Calculations on ZB gallium monoarsenide ((001) biaxial strain, ε = -1.2%) with HSE03 yield a computed band gap of 1.30 eV. Experiment gives unstrained GaAs (zincblende, F-43m) a band gap of 1.4 eV. Calculations on orthorhombic Al3As2Sb in Imm2 (under uniaxial strain of +1.6% in the [100] direction) with DFT-HSE06 yield a computed band gap of 1.80 eV. With DFT-HSE06, we obtain for hexagonal Cs3SeS2 in P-62m a computed band gap of 2.11 eV. Calculations on cubic rubidium nickel trichloride in Pm-3m with DFT-HSE06 yield a computed band gap of 3.49 eV. With r2SCAN+rVV10, we obtain for orthorhombic BeThN2 in Cmc21 a computed band gap of 1.42 eV. Calculations on NaInSe2 in R-3m with HSE06@PBE yield a computed band gap of 1.80 eV. Calculations on monoclinic RbNa2ScF6 in P21 with DFT-HSE06 yield a computed band gap of 9.03 eV. Calculations on cubic elemental sodium in Im-3m (at p = 4 GPa) with WC yield a computed band gap of 0.00 eV. Measurements on Na (bcc, Im-3m) at ambient pressure find a band gap of 0 eV (a metal, no gap). With DFT-HSE06, we obtain for rhombohedral Y4Zn2As2O5 in R-3m a computed band gap of 1.51 eV. With DFT-HSE06, we obtain for NaLi3I3Cl in Pm-3m a computed band gap of 5.18 eV. With DFT (LDA), we obtain for rhombohedral sodium indate in R-3m a computed band gap of 2.16 eV. In experiments on it, the optical gap is 3.85 eV (from a Tauc plot, at an unstated temperature, by diffuse reflectance, on a powder). Calculations on Ag2BiSbS4 in R-3m with DFT-r2SCAN yield a computed band gap of 0.42 eV. With r2SCAN+rVV10, we obtain for monoclinic Lu2WMoN6 in Pc a computed band gap of 1.57 eV. With GW (G₀W₀@PBE), we obtain for AlSb in F-43m (at 2 GPa) a computed band gap of 1.66 eV. Experiment gives AlSb (F-43m) at ambient pressure a band gap of 1.58 eV (indirect). With DFT-PBE, we obtain for hexagonal AlBN2 in P-6m2 (at p = 8 GPa) a computed band gap of 1.71 eV. Calculations on orthorhombic LiTiNSe in Pmmn with DFT-HSE06 yield a computed band gap of 0.43 eV. With DFT-r2SCAN, we obtain for orthorhombic Y2ScPt3 in Immm a computed band gap of 0.00 eV. With DFT-HSE06, we obtain for triclinic Rb2GaCrI6 in P-1 a computed band gap of 1.31 eV. Calculations on Ni3IrO6 in R-3 with r2SCAN+U yield a computed band gap of 0.16 eV. With G0W0 with spin-orbit coupling, we obtain for NaBi3O4Br2 in Amm2 a computed band gap of 3.28 eV. Calculations on tetragonal ScGa2AlN4 in P-4m2 with GW (G₀W₀@PBEsol) yield a computed band gap of 3.44 eV. Calculations on Ag4BrCl3 in Pm-3m with DFT-HSE06 yield a computed band gap of 2.11 eV. With revPBE, we obtain for fcc aluminium (under uniaxial strain of -1% in the [110] direction) a computed band gap of 0.00 eV. In the lab, unstrained Al (Fm-3m) shows a band gap of 0 eV (a metal, no gap). With DFT-HSE06, we obtain for trigonal ordered Ga0.5Al0.5N in P3m1 a computed band gap of 4.29 eV. Calculations on monoclinic Ta2MoWCN in Pm ((1+1) SL) with revPBE yield a computed band gap of 0.00 eV. With DFT-r2SCAN, we obtain for tetragonal IrPdPt7Pb in I4/mmm a computed band gap of 0.00 eV. With DFT-r2SCAN, we obtain for trigonal In2NP in P3m1 (at the lattice parameters of In2NAs) a computed band gap of 0.00 eV. Calculations on Li2ZnO2 in P-3m1 with DFT-r2SCAN yield a computed band gap of 3.80 eV. Calculations on a two-dimensional structure of hafnium(IV) selenide (ε_biax = +2% in plane) with DFT-HSE06 yield a computed band gap of 1.47 eV. Calculations on monoclinic CsBiO2 in P21/c with r2SCAN+rVV10 yield a computed band gap of 2.80 eV. Calculations on hexagonal ThIr3Si2 in P6/mmm with DFT-r2SCAN yield a computed band gap of 0.00 eV. With rVV10, we obtain for CdPbSe2 in P4mm (at 1 GPa) a computed band gap of 0.00 eV.